double perovskite Pr2NiMnO6 was studied in r2SCAN+U (remark: 4f moments left out), where its net magnetization equals 0.50 μB per atom. As measured, it has a saturation moment per atom of 0.495 μB (monoclinic double perovskite, ceramic, 10 K, SQUID magnetometry).
CuFe4S4 (space group Pmmn, #59) was studied in r2SCAN+rVV10, where its net magnetization equals 0.00 μB per atom.
Mg(SO3F)2·2H2O (space group P21/c, #14) was studied in r2SCAN+rVV10, where its net magnetization equals 0.00 μB per atom.
Within r²SCAN, Th2RuHgPb2 (space group P63mc, #186) is found to have a net magnetization of 0.00 μB per atom.